Simulation summary

PET-MAD-S 1.6 (machine-learned potential) predicts that body-centered cubic vanadium metal (+1% biaxial strain in the (001) plane) has a volume of 13.6 Å³/atom. In the lab, unstrained V (Im-3m) shows a volume of 13.83 Å³/atom (298 K, diffraction).
r²SCAN+rVV10 predicts that potassium dioxodithiomolybdate (C2/c) has a magnetic moment of 0.00 μB/atom.
GW (G0W0 from r²SCAN) predicts that CsRbO (Pnma) (start: r²SCAN) has a calculated band gap of 1.78 eV.
HSE06 predicts that Ga₉As₇S₂Cl₂ (Cmc2₁) has a calculated least direct gap of 1.68 eV.
BSE on r²SCAN predicts that chlorine oxytrifluoride (P1̄) has a linear dichroism of the O K edge of 10.349 Mb and a depth of the O K edge's first peak under the conduction band by the Bethe-Salpeter equation of 5.5 eV.
r²SCAN with independent particles and HSE06's gap gives dipotassium tritelluride (Immm) (gap: HSE06, wavelength: 589, thickness: 500) an electronic permittivity by independent particles of 10.30.
r2SCAN predicts that LAH (P3₁21) has a volume of 13.0 Å³/atom. Experiment gives LiAlH4 (P21/c) a volume of 11.47 Å³/atom (diffraction).
PBEsol gives substitutional Al on the Si site (site 2 of 3) in CSi₇ (R3) (1 in 28) a lattice constant a of 8.785 Å, a lattice constant c of 5.629 Å, a mean distance from the doped site to its nearest neighbour of 2.029 Å and a change in volume per atom of 0.760 %.